Calculated properties

| Formula | Symmetry | Case | Functional | Remark | Result | measured |
|---|---|---|---|---|---|---|
| Cu on c-BN(001) | - | - | r²SCAN | - | interface energy 4.92 J/m² | - |
| P₂S₃Sb₄Te | Cm | - | r2SCAN+D3(BJ) | doubtful: the gap is so narrow that the bands may be inverted | mean electron mass 0.13 m_e | - |
| K₂Ca₃Br₈ (potassium calcium bromide) | C2/m | - | r2SCAN+rVV10 | - | mean electron mass 0.43 m_e | - |
| CaFeNi₂O₁₂P₃ | Imma | - | r2SCAN+U | - | electron density of states mass 19 m_e; effective density of conduction states at 300 K 2.1e+21 per cm³; distance to the next conduction band of its spin 0.00 eV; hole mass 5.2 m_e; hole density of states mass 3.9 m_e; effective density of valence states at 300 K 2e+20 per cm³ | - |
| ordered K₀.₂Na₀.₈Br | C2/m | - | r2SCAN+rVV10 | - | energy above hull 14 meV/atom; cohesive energy 3.11 eV/atom; density 3.21 g/cm³ | - |
| Li3Pt2P | I41/amd | - | r²SCAN | - | permittivity at 633 nm (ε1) 3.0; permittivity at 633 nm (ε2) 21 | - |
| CaLaAgCu intermetallic | F-43m | - | GGA-PBEsol | - | phonon-limited resistivity at 300 K 27.3 μΩ cm | - |
| InAlO₃ (indium aluminum oxide) | R3m | -3.6% biaxial strain in the (11-20) plane | HSE | - | calculated band gap 4.00 eV | - |
| AlSbTeZn | R3m | - | r2SCAN+SOC | - | undoped conductivity over relaxation time (900 K) 0.00057 ×10¹⁸ per Ω m s | - |
| PtTe (platinum telluride) | R-3m | - | r2SCAN+rVV10 | - | highest phonon frequency 183 cm-1; mean phonon frequency 123 cm-1; Debye temperature of the mean phonon frequency 237 K; widest phonon gap 30 cm-1; zero point energy 23.0 meV/atom; isochoric specific heat at 298 K 0.149 J/(g K) | - |
| Ca₄MgN₆Si₂ | Fddd | substitutional lithium impurity at the calcium site, site 16g at 0.12 0.12 0.47 | r2SCAN with HSE06 band edges | further charges may be stable | transition level above valence band (0/-1) 0.44 eV; transition level below conduction band (0/-1) 3.20 eV | - |
| C₇H₃AsF₈N₄S₃ | P-1 | - | r2SCAN+rVV10 | - | energy above hull 275 meV/atom; cohesive energy 4.50 eV/atom; density 2.35 g/cm³ | - |
| Lu₂In intermetallic | P6₃/mmc | - | r²SCAN | - | elastic constant (C11) 114 GPa; elastic constant (C12) 62.0 GPa; elastic constant (C13) 25.5 GPa; elastic constant (C33) 123 GPa; elastic constant (C44) 41.1 GPa | - |
| Ba2CuF6 | Cmce | - | r2SCAN and HSE06 | - | electronic permittivity 2.46; ionic permittivity 8.44; refractive index 1.57; birefringence 0.016; reflectance below the gap 0.049; electronic polarisability 10.7 Å³ per formula unit | - |
| LiBiOSe | P4/nmm | -1.5% biaxial strain in the (001) plane | M06 | - | calculated band gap 3.10 eV | - |
| Mg3ZnAl12 | P4/mmm | - | r²SCAN | - | elastic constant (C11) 120 GPa; elastic constant (C12) 58.2 GPa; elastic constant (C13) 54.9 GPa; elastic constant (C33) 124 GPa; elastic constant (C44) 43.0 GPa; elastic constant (C66) 44.5 GPa | - |
| CuAl intermetallic | P2₁2₁2₁ | - | r²SCAN | - | colour CIELAB (L*) 89; colour CIELAB (a*) -1; colour CIELAB (b*) 1; colour CIELAB (C*) 1 | - |
| α-O₇P₂Sr₂ | - | - | r²SCAN | - | highest phonon frequency 1207 cm-1; highest longitudinal phonon frequency at gamma 1207 cm-1 | - |
| Cu2HgSiSeS3 | Cm | - | r²SCAN | - | mean phonon frequency (Cu) 111 cm-1; mean phonon frequency (Hg) 57 cm-1; mean phonon frequency (Si) 367 cm-1; mean phonon frequency (Se) 162 cm-1; mean phonon frequency (S) 269 cm-1 | - |
| Cd3ZnO4 | Pmn21 | (010) surface, ending in O over CdZnO | r²SCAN | - | outer atoms move out from slab middle (O) -0.04 Å | - |
| MgFe₂Rh₃ intermetallic | P4/mmm | - | r²SCAN | - | net moment 1.53 μB/atom | - |
| Hf2Pt3Mn3 | Pmmm | - | r²SCAN | - | volume 15.7 Å³/atom | - |
| TmPdGa₅ intermetallic | P4/mmm | (101) surface | r²SCAN | - | surface energy 1.08 J/m2 | - |
| LiCuO (lithium copper oxide) | I4/mmm | - | r²SCAN | - | volume 11.2 Å³/atom | volume 11.50 Å³/atom (diffraction) |
| CsLi2ScI6 | R-3 | - | r2SCAN+rVV10 | - | field gradient Vzz (Cs) -5.66 ×10²¹ V/m²; field gradient's asymmetry (Cs) 0.00; quadrupole coupling size (Cs) 0.470 MHz; highest NQR line (Cs) 0.101 MHz; field gradient Vzz (Li) 0.00 ×10²¹ V/m²; field gradient Vzz (Sc) -0.122 ×10²¹ V/m² | - |
| Cr on AlP(110) | - | - | r²SCAN | - | interface energy 1.22 J/m² | - |
| Cd₂Mg₂SeTe₃ | C2 | missing selenium atom | r2SCAN+rVV10 with HSE06 band edges | - | unpaired electrons (charge +2) 0.00; unpaired electrons (charge 0) 0.00; unpaired electrons (charge -1) 1 | - |
| Ti₃Au intermetallic | P4/mmm | - | GGA-PBEsol | - | energy of formation -0.26 eV/atom | - |
| glassy Ge₂₄As₃₀Te₂₆Se₂₀ | - | - | r2SCAN+rVV10 | a learned potential made the glass | harmonic heat capacity (100 K) 0.200 J/(g K); harmonic heat capacity (150 K) 0.236 J/(g K); harmonic heat capacity (200 K) 0.254 J/(g K); harmonic heat capacity (250 K) 0.263 J/(g K); harmonic heat capacity (300 K) 0.268 J/(g K); harmonic heat capacity (400 K) 0.273 J/(g K) | - |
| Al₃Bi₂GaN₂ | Cmm2 | - | HISS | - | lowest optical phonon at the zone centre (negative if imaginary) -79.59 cm⁻¹ | - |
| glassy Ge₁₈Se₂₄S₅₈ | - | - | r2SCAN+rVV10 | a learned potential made the glass | mean Born charge (Ge) 2.43 e; mean Born charge (S) -0.67 e; mean Born charge (Se) -0.18 e | - |
| IrAlGe | F-43m | - | r²SCAN | - | net moment 0.00 μB/atom | - |